Calculated properties

Formula; Space group; Case; Functional; Remark; Average volume per atom [Å³/atom]; expt.
trigonal Li2PbF6; P-31m; -; DFT (r2SCAN); -; 11.2; -
orthorhombic Sc2MgN; Cmcm; -; DFT (r2SCAN); -; 17.4; -
α-MnMoO4-type CrVO4; -; -; hybrid DFT (HSE06); -; 11.7; volume 11.66 Å³/atom (293 K, diffraction)
tetragonal WRu3CoSi5; P4mm; +2.4% equibiaxial strain in (001); DFT (r2SCAN); -; 12.7; -
LiIn2Ga4; Fmmm; -; DFT (r2SCAN); -; 20.6; -
hexagonal Ca3Cu2ZnAs3; P-62m; -; hybrid DFT (HSE06); -; 20.8; -
Cu2FeAlTe4; P-4m2; -; r2SCAN+rVV10; -; 26.5; -
tetragonal Ag2AlF5; I4mm; -; rev-vdW-DF2; doubtful; 14.9; -
orthorhombic HfNb8Mo7O32; Fmm2; -; r2SCAN+U; -; 12.0; -
rock-salt VC; -; -; DFT-PBEsol; -; 8.7; volume 9.14 Å³/atom (diffraction)
CsSrTaSe4; P21/m; -; r2SCAN+rVV10; -; 34.0; -
hexagonal K2ReH9; P-62m; -; DFT (r2SCAN); -; 12.0; volume 12.23 Å³/atom (diffraction)
monoclinic VMoSi4; C2/m; -; DFT (r2SCAN); -; 13.0; -
TaNb3As2N2; Cm; at 1.5 GPa; DFT-PBEsol; -; 13.7; -
ZnIn2SnSb4; I-42m; -; r2SCAN+rVV10; -; 32.9; -
triclinic C20H16Cu2N4O21V8; P-1; -; r2SCAN+rVV10; -; 11.2; -
tetragonal MoRh2Al; I4/mmm; -; MACE-MPA-0 (machine-learned potential); -; 14.3; -
rhombohedral Ca3MnI8; R-3m; -; r2SCAN+U+rVV10; -; 38.9; -
Y2ZnNi3; R-3m; -; DFT-PBEsol; -; 15.6; -
monoclinic YMoN3; C2/c; -; DFT (r2SCAN); -; 14.9; -
rhombohedral Y2AlRh2F15; R-3c; -; DFT (r2SCAN); -; 13.5; -
MgPtIn4; I4/mcm; -; DFT (r2SCAN); -; 22.1; -
tetragonal ordered BeGe0.5Si0.5P2; I-4; -; DFT (r2SCAN); -; 17.1; -
α-MnSe; Fm-3m; -; WC; not the ground state; 18.1; volume 20.66 Å³/atom (diffraction)